Calculated properties

With r2SCAN, we obtain for Ag₂Cu₂F₇ (#12) an E above hull of 124 meV atom⁻¹, a cohesive energy per atom of 3.26 eV per atom, a density of states at the Fermi energy of 0.26 per eV per atom, a bare electronic specific heat coefficient γ of 6.8 mJ/(mol K²) and a mass per unit volume of 4.86 g cm⁻³.
With r2SCAN, we obtain for Sr₂Cu₃Ge (#69) an E above hull of 105 meV atom⁻¹, a cohesive energy per atom of 3.41 eV per atom, a density of states at the Fermi energy of 0.44 per eV per atom, a bare electronic specific heat coefficient γ of 6.30 mJ/(mol K²) and a mass per unit volume of 5.36 g cm⁻³.
With r2SCAN, we obtain for CaAg3Zn2 (P63/mmc) an E above hull of 50 meV atom⁻¹, a cohesive energy per atom of 2.44 eV per atom, a density of states at the Fermi energy of 0.32 per eV per atom, a bare electronic specific heat coefficient γ of 4.50 mJ/(mol K²) and a mass per unit volume of 7.16 g cm⁻³.
With r2SCAN+rVV10, we obtain for SrAg₂Se₂ (#164) a heat capacity Cv at 50 K of 66.0 J/(mol K), a heat capacity Cv at 100 K of 102.0 J/(mol K), a heat capacity Cv at 200 K of 118.0 J/(mol K), a heat capacity Cv at 298 K of 121.5 J/(mol K), a heat capacity Cv at 600 K of 124.0 J/(mol K) and a heat capacity Cv at 1000 K of 124.5 J/(mol K).
With r2SCAN, we obtain for In₂CrS₄ (#74) an E above hull of 45 meV atom⁻¹, a cohesive energy per atom of 3.68 eV per atom, a density of states at the Fermi energy of 0.08 per eV per atom, a bare electronic specific heat coefficient γ of 1.33 mJ/(mol K²) and a mass per unit volume of 4.45 g cm⁻³. In experiments on In2CrS4 (spinel, Fd-3m), the density is 4.58 g/cm³ (X-ray density).
With r2SCAN, we obtain for Ca2ScAu4Ga3 (P-4m2) an E above hull of 99 meV atom⁻¹, a cohesive energy per atom of 3.70 eV per atom, a density of states at the Fermi energy of 0.51 per eV per atom, a bare electronic specific heat coefficient γ of 12.0 mJ/(mol K²), a mass per unit volume of 8.87 g cm⁻³ and a formation enthalpy with spin-orbit coupling of -0.680 eV per atom.
With r2SCAN+rVV10, we obtain for InSbTe2 (R3m) a S_vib at 50 K of 49.2 J/(mol K), a S_vib at 100 K of 104.8 J/(mol K), a S_vib at 200 K of 170.0 J/(mol K), a S_vib at 298 K of 209.2 J/(mol K), a S_vib at 600 K of 278.4 J/(mol K) and a S_vib at 1000 K of 329.6 J/(mol K).
With r2SCAN+U+rVV10, we obtain for Cs₂VI₅Cl (#8) an E above hull of 74 meV atom⁻¹, a density of states at the Fermi energy of 0.31 per eV per atom, a bare electronic specific heat coefficient γ of 6.57 mJ/(mol K²), a mass per unit volume of 4.66 g cm⁻³ and a formation enthalpy with spin-orbit coupling of -1.165 eV per atom.
With r2SCAN, we obtain for ScMgZr2O (P4/mmm) an E above hull of 120 meV atom⁻¹, a cohesive energy per atom of 5.18 eV per atom, a density of states at the Fermi energy of 0.55 per eV per atom, a bare electronic specific heat coefficient γ of 6.50 mJ/(mol K²) and a mass per unit volume of 4.93 g cm⁻³.
With r2SCAN, we obtain for Ru₂Be₃ (#127) an E above hull of 0.0 meV atom⁻¹, a cohesive energy per atom of 5.22 eV per atom, a density of states at the Fermi energy of 0.07 per eV per atom, a bare electronic specific heat coefficient γ of 0.85 mJ/(mol K²) and a mass per unit volume of 7.67 g cm⁻³.
With PBEsol+DMFT, we obtain for molybdenum diphosphide (MoP₂) (#36) (-0.8% isotropic strain within the (001) plane) an electronic specific-heat coefficient γ of 1.344 mJ/(mol K²).
Calculations on LaAgBi₂ (#129) with r2SCAN+rVV10 yield an E above hull of 0.0 meV atom⁻¹, a cohesive energy per atom of 3.82 eV per atom, a density of states at the Fermi energy of 0.31 per eV per atom, a bare electronic specific heat coefficient γ of 2.88 mJ/(mol K²), a mass per unit volume of 9.83 g cm⁻³ and a formation enthalpy with spin-orbit coupling of -0.690 eV per atom.
Calculations on NbMoSi (#62) with PBEsol+DMFT yield an electronic specific-heat coefficient γ of 6.264 mJ/(mol K²).
With r2SCAN, we obtain for NdNiGe₃ (#65) an E above hull of 2 meV atom⁻¹, a density of states at the Fermi energy of 0.26 per eV per atom, a bare electronic specific heat coefficient γ of 3.10 mJ/(mol K²) and a mass per unit volume of 7.48 g cm⁻³.
With r2SCAN, we obtain for ZrTi₂Ni₃PdAs₄ (#6) an E above hull of 32 meV atom⁻¹, a cohesive energy per atom of 4.84 eV per atom, a density of states at the Fermi energy of 0.20 per eV per atom, a bare electronic specific heat coefficient γ of 5.2 mJ/(mol K²) and a mass per unit volume of 7.49 g cm⁻³.
Calculations on monoclinic barium carbonate (BaCO3) (#11) with PET-OMAD-S (machine-learned potential) yield a lowest ω_opt(Γ) (< 0 if imaginary) of 63.70 cm⁻¹, a direction-averaged CLTE at room temperature of 15.23 10⁻⁶/K, an overall Grueneisen parameter (T = 300 K) of 1.124, a constant-pressure heat capacity at room temperature of 85.45 J/(mol K) and a S_298.15 of 115.30 J/(mol K). As measured, BaCO3 (Pnma) has a linear thermal expansion coefficient of 23.2 10⁻⁶/K (powder, 298 to 1067 K, synchrotron X-ray diffraction) and a standard entropy of 112.1 J/(mol K) (298.15 K, evaluated compilation). As measured, BaCO3 (witherite, Pnma) has a heat capacity of 85.4 J/(mol K) (298 K).
With PBEsol+DMFT, we obtain for LaRhSi₂ (#63) (uniaxial strain ε = -1% along [010]) an electronic specific-heat coefficient γ of 5.404 mJ/(mol K²).
With r2SCAN+rVV10, we obtain for Ge₃SbTe₆ (#11) an E above hull of 97 meV atom⁻¹, a cohesive energy per atom of 2.98 eV per atom, a density of states at the Fermi energy of 0.24 per eV per atom, a bare electronic specific heat coefficient γ of 5.6 mJ/(mol K²), a mass per unit volume of 6.17 g cm⁻³ and a formation enthalpy with spin-orbit coupling of 0.017 eV per atom.
Calculations on In₂GeTe₄ (#121) with r2SCAN+rVV10 yield an E above hull of 114 meV atom⁻¹, a cohesive energy per atom of 2.98 eV per atom, a density of states at the Fermi energy of 0.03 per eV per atom, a bare electronic specific heat coefficient γ of 0.49 mJ/(mol K²), a mass per unit volume of 5.40 g cm⁻³ and a formation enthalpy with spin-orbit coupling of -0.209 eV per atom.
With PBEsol+DMFT, we obtain for BaPdAs (#187) an electronic specific-heat coefficient γ of 3.312 mJ/(mol K²).
Calculations on V3AsTe3 (P63/m) with r2SCAN+DMFT at 600 K with a fixed double counting yield a magnetic-ion share of the DMFT DOS at the gap edge where that share is smaller (0 if gapless or if a wide band sets the gap) of 0.00 % and an electronic heat capacity coefficient by DMFT of 61.6 mJ/(mol K²).
Calculations on Ba₂AuZn₃In₄ (#115) with r2SCAN yield an E above hull of 62 meV atom⁻¹, a cohesive energy per atom of 2.60 eV per atom, a density of states at the Fermi energy of 0.46 per eV per atom, a bare electronic specific heat coefficient γ of 10.9 mJ/(mol K²), a mass per unit volume of 7.26 g cm⁻³ and a formation enthalpy with spin-orbit coupling of -0.449 eV per atom.
Calculations on Rb₂ScTe₃O₁₂ (#166) with r2SCAN yield an E above hull of 6 meV atom⁻¹, a cohesive energy per atom of 4.19 eV per atom, a density of states at the Fermi energy of 0.30 per eV per atom, a bare electronic specific heat coefficient γ of 12.8 mJ/(mol K²), a mass per unit volume of 4.81 g cm⁻³ and a formation enthalpy with spin-orbit coupling of -1.595 eV per atom.
With PBEsol+DMFT at 600 K with a fixed double counting, we obtain for Ba₃Rh (#71) a magnetic-ion share of the DMFT DOS at the gap edge where that share is smaller (0 if gapless or if a wide band sets the gap) of 0.00 % and an electronic heat capacity coefficient by DMFT of 6.72 mJ/(mol K²).